Calculated properties

Calculations on FrClO₄ in #137 with hybrid DFT (HSE06) yield a theoretical VBM–CBM gap of 7.29 eV. As measured, Sb2SeS2 (alloy, Pnma) has a band gap of 1.42 eV (film, optical transmission). Calculations on Sb2SeS2 in Pnma with r2SCAN+rVV10 yield a theoretical min. direct gap of 0.63 eV and a theoretical E_g^SOC of 0.51 eV. With DFT (r2SCAN), we obtain for In₃Ga₂Bi₅ in #160 a lowest optical-branch frequency at the BZ center (negative for an imaginary mode) of 19.89 1/cm. Calculations on Ba₅As₂OSe in #36 with r2SCAN+rVV10 yield a hull distance of 46 meV per atom, an energy of cohesion of 4.43 eV atom⁻¹ and a crystallographic density D_x of 5.15 g/cm³. Calculations on ScZr₂Cu₃Al₃ in #38 with PET-MAD-S 1.6 (machine-learned potential) yield a lowest optical-branch frequency at the BZ center (negative for an imaginary mode) of 136.1 1/cm. Calculations on Cd2TeSe in P3m1 with r2SCAN+rVV10 and r2SCAN (remark: signs depend on the cell's orientation) yield a piezoelectric stress constant (e15) of 0.11 C/m², a piezoelectric stress constant (e22) of -0.08 C/m², a piezoelectric stress constant (e31) of 0.11 C/m² and a piezoelectric stress constant (e33) of -0.24 C/m². Calculations on FeSi-type OsSi with HSE06 + spin-orbit coupling yield a Seebeck coefficient S of the undoped material at 600 K of 169 uV/K and a Seebeck coefficient S of the undoped material at 900 K of 110 uV/K. With DFT (r2SCAN), we obtain for a neutral Ge vacancy in Sr2GeO4 in P21/c (Ge-rich) an E_f of 8.60 eV. Calculations on K2PdClBr3 in Amm2 with DFT (PBEsol) yield a volume per atom of 31.8 Å³ per atom. Calculations on YAgSe₂ in #5 with hybrid DFT (HSE06) yield a theoretical VBM–CBM gap of 1.82 eV. With DFT (r2SCAN), we obtain for Sr₃Ag₃Zn₈ in #71 a width of the energy range where the principal components of Re ε differ in sign of 0.00 eV and an interband ε_2 averaged over 800–2500 nm of 46. Calculations on Oᵢ in HfGe₂O₆ in #15 (at the defect's most favorable μ limit) with r2SCAN with HSE06 band edges (remark: further charges may be stable) yield a formation energy with the Fermi level at midgap of 2.80 eV. Calculations on Hf4Zn3Ga in Pmm2 with DFT (r2SCAN) yield a C44 of 82.7 GPa, a C55 of 76.1 GPa and a C66 of 121 GPa. Calculations on BaPdGa in #14 (with the lattice vectors of CaPdGa) with DFT (r2SCAN) yield a nearest-neighbor distance averaged over all atoms of 2.662 Å and a Ba-site bond length averaged over the 13 nearest neighbours of 3.247 Å. Calculations on PON in #9 with hybrid DFT (HSE06) yield a theoretical min. direct gap of 6.64 eV and a theoretical E_g^SOC of 6.36 eV. With DFT (r2SCAN), we obtain for SrPd₂SnSi in #129 an EFG tensor eigenvalue V_zz for Si of -1.68 ×10²¹ V/m² and a Si quadrupolar asymmetry parameter η_Q of 0.00.